Computed values

BeZn₃Te₄ in I-42m, tetragonal, Al at the Zn position (Al_Zn), Wyckoff 4d, x = 0, y = 0.5, z = 0.25 / r2SCAN+rVV10 with HSE06 band edges / transition level above valence band (+1/-1): 2.27 eV / transition level below conduction band (+1/-1): 0.51 eV / transition level above valence band (-1/-3): 2.68 eV / transition level below conduction band (-1/-3): 0.11 eV
antimony sulphoiodide in C2/m, monoclinic, As at the S position (As_S), 1 in every 12 substituted / optB86b-vdW (remark: doubtful: it includes the strain energy of another functional's geometry) / substitution energy: 1.6 eV
Au₃Mg₄Ge in R-3m, rhombohedral / PET-MAD-S 1.6 (machine-learned potential) / energy of formation: -0.5 eV per atom
ZrTi₃C₃ in Cmcm, orthorhombic, fixed Ti₃VC₃ cell / HISS / calculated band gap: 0.0 eV
LaBaPSe in R3m, rhombohedral, fixed SrLaPSe cell / PBEsol+D3(BJ) / hole mass (harmonic mean over directions): 0.534 m_e
RuSr₂KO₅ in Immm, orthorhombic / r2SCAN meta-GGA / mean Bader basin volume (K): 19.3 Å³ / mean Bader basin volume (Sr): 16.8 Å³ / mean Bader basin volume (Ru): 9.8 Å³ / mean Bader basin volume (O): 14.6 Å³
Ba₂MnV₂O₉H in P2₁/m, monoclinic / Boltzmann equation in the hybrid HSE06 (remark: without scattering by spins) / ratio of the best direction's lattice thermal conductivity to the worst's at 300 K by the Boltzmann equation in HSE06: 1.38 / lattice thermal conductivity in its worst direction at 300 K by the Boltzmann equation in HSE06: 1.00 W/(m K) / mean lattice thermal conductivity at 300 K by the Boltzmann equation in HSE06: 1.20 W/(m K) / mean lattice thermal conductivity in HSE06 at 300 K in grains of 50 nm: 1 W/(m K)
Nb₃CuO₈ in P2₁/c, monoclinic / r2SCAN meta-GGA / volume: 12 Å³ per atom [measured: volume 11.67 Å³/atom (diffraction)]
Rh₂CoZr₆ in Amm2, orthorhombic / r2SCAN meta-GGA / electrons per atom (filled shells, Zr 4d): 3.1 / band centre from the Fermi level (filled shells, Zr 4d): -2.02 eV / electrons per atom (filled shells, Co 3d): 7.9 / band centre from the Fermi level (filled shells, Co 3d): -2.30 eV / electrons per atom (filled shells, Rh 4d): 8.3 / band centre from the Fermi level (filled shells, Rh 4d): -3.05 eV
Ir₅Y₆ in I4/mmm, tetragonal / r2SCAN meta-GGA / density: 10.45 g/cm³ / energy above competing phases: 49 meV/atom / cohesive energy: 6.30 eV/atom / states at Fermi level: 0.41 per eV per atom
VLiCl₄ in P-1, triclinic / r2SCAN+U+rVV10 (remark: without LO-TO splitting) / top optical phonon: 384 cm⁻¹
Os₃As₂ in P-3m1, trigonal / SevenNet-0 (machine-learned potential) / lowest optical phonon at the zone centre (negative if imaginary): -46.25 cm⁻¹
Sc₃Si₅ in Fdd2, orthorhombic, (010) surface plane, terminated by half a layer of ScSi, with Si beneath / r2SCAN meta-GGA / surface energy: 1.2 J/m²
B₄O₅F₂ in C2/m, monoclinic / r2SCAN+rVV10 / distance to the next valence band: 0.41 eV
InSn2 in Fmmm / vdW-DF-cx / volume: 26 Å³ per atom
CoNiCa₂Si₄O₁₂ in C2, monoclinic / r2SCAN+U / bulk over shear modulus: 1.83 / longitudinal sound speed: 7.46 km/s / transverse sound speed: 4.19 km/s / mean sound speed: 4.67 km/s / Debye temperature: 624 K / minimum lattice thermal conductivity: 1.8 W/(m K)
C₁₆H₁₂N₂O₃ in P-1, triclinic / r2SCAN+rVV10 shifted to the HSE06 gap / refractive index at long wavelengths: 1.89 / electronic permittivity: 3.56 / refractive index at 589 nm: 1.99 / birefringence at long wavelengths: 0.497 / birefringence at 589 nm: 0.605 / Abbe number: 9.9
AlGa₄P₄Sb in Imm2, orthorhombic, -3% (001) biaxial strain, out-of-plane dimension fixed / r2SCAN meta-GGA (remark: without LO-TO splitting) / top optical phonon: 478 cm⁻¹
hexagonal close-packed nickel, for T = 300 K / r2SCAN meta-GGA (remark: metallic, and in good metals electrons carry most of the heat; the lattice part leaves out scattering by electrons, so may be too high) / electronic thermal conductivity by Wiedemann Franz at 300 K (PBEsol): 310 W/(m K) / lattice thermal conductivity (a): 23 W/(m K) / lattice thermal conductivity (b): 23 W/(m K) / lattice thermal conductivity (c): 16 W/(m K) [measured: Ni (Fm-3m): thermal conductivity 90 W/(m K) (293 K); Ni (fcc, Fm-3m): thermal conductivity 0.91 W/(cm K), or 91 W/(m K) (300 K)]
HfNi7P2 in I4/mmm / r2SCAN meta-GGA / interband ε2 (0.5 eV): 27 / interband ε2 (0.75 eV): 26 / interband ε2 (1 eV): 24 / interband ε2 (1.25 eV): 25 / interband ε2 (1.5 eV): 34 / interband ε2 (2 eV): 24
lanthanum scandium oxide in P2₁/m, monoclinic / HSE06 hybrid DFT / energy of formation: -3.6 eV per atom
ZnCa₄O₅ in C2/m, monoclinic, (101) surface plane / r2SCAN meta-GGA / surface energy: 0.7 J/m²
NiTaB in Cmcm, orthorhombic, at 2 GPa / PBEsol+DMFT / largest lasting moment of a d shell in the paramagnet: 0.067 μB / largest instantaneous moment of a d shell: 1.043 μB / mass enhancement of the quasiparticles: 1.194
R-3m Bi3Se4(0001) on Pnma GeS(100) / r2SCAN+rVV10 / shortest distance across: 3.51 Å / interface dipole: 0.05 eV